DFT-PBEsol predicts that CrB-type NiB (-3.6% biaxial strain in the (100) plane, other dimensions held) has an electrical resistivity at 300 K of 7.5 micro-ohm cm. In experiments on unstrained NiB (Cmcm), the resistivity is 50 μΩ cm (298 K).
DFT-r2SCAN predicts that Na4TeO5 (P-1) has a volume of 12.1 Å³/atom. As measured, it has a volume of 11.88 Å³/atom (diffraction).
DFT-PBEsol predicts that CaScGeH (P-6m2) has a density of 3.506 g/cm³, a mean nearest-neighbour distance of 2.366 Å, a unit-cell edge length a of 4.521 Å, a lattice parameter c of 4.247 Å and an average Sc-site bond length (first coordination sphere) of 2.123 Å.
DFT-PBE predicts that the Ni-Pd-Be compound NiPd<sub>2</sub>Be<sub>2</sub> (I4/mmm) has a density of 8.60 g/cm³, a formation energy with respect to competing phases of 20 meV atom⁻¹, a cohesive energy (E<sub>coh</sub>) of 4.39 eV atom⁻¹ and a density of states at the Fermi level of 0.34 per eV per atom.
DFT-PBE predicts that MoO<sub>2</sub> (molybdenum oxide) (R3m) has a density of 5.16 g/cm³, a formation energy with respect to competing phases of 25 meV atom⁻¹ and a cohesive energy (E<sub>coh</sub>) of 6.08 eV atom⁻¹. When MoO2 (monoclinic, P21/c) is measured, the density is 6.34 g/cm³ and the cohesive energy is 5.9898 eV per atom (0 K).
DFT-PBE gives orthorhombic MnNiSi an E<sub>f</sub> of -0.47 eV atom⁻¹.
DFT-HSE06 gives LiSr₂MnH₆ (Fm-3m, #225) a computed band gap of 3.35 eV.
HSE06@PBE predicts that Te<sub>2</sub>MoO<sub>9</sub> (Cmmm) has a computed band gap of 1.48 eV.